Computed values

In the lab, Ca3SiO (Pnma) shows a volume of 20.98 Å³/atom (diffraction). self-consistent phonons (a learned potential corrected by r2SCAN, on DFT's structure as the potential relaxed it when warm) gives Ca3SiO (Pnma, #62) a volume at 300 K by SCPH in a potential corrected to r2SCAN of 21.04 Å³ per atom and an anharmonicity σ at 300 K by SCPH in a potential corrected to r2SCAN of 0.23.